Calculated properties

| Crystal | Symmetry | Case | Functional | Calculated electronic band gap [eV] | measured |
|---|---|---|---|---|---|
| Pt5Mg | #65 | -0.75% uniaxial deformation along [100] | LDA | 0.00 | - |
| NpK2O4 | #139 | - | HSE06 | 3.60 | - |
| Cu2Ag2Cl7 | #12 | - | HSE06 | 0.42 | - |
| Pt3SnS8 | #12 | ε_biax = +1.2% in the (100) plane | HSE06 | 1.30 | - |
| WTeO6 | #148 | - | HSE06 | 3.47 | - |
| WZnO3 | #70 | - | HSE06 | 1.59 | - |
| LiCmPo2 | #166 | - | HSE06 | 1.29 | - |
| alpha-Al2O3 | #167 | - | DD-RSH-CAM | 10.06 | optical gap 8.7 eV (alpha (corundum), optical absorption) |
| CrCo3N4 | #121 | - | HSE06 | 0.00 | - |
| WV2Se3S3 | #185 | - | r2SCAN+rVV10 | 0.00 | - |
| Cd3SiO5 | #129 | - | HSE06 | 2.52 | - |
| Hf4N3 | #166 | ε_biax = +1.5% in the (0001) plane | TM | 0.00 | - |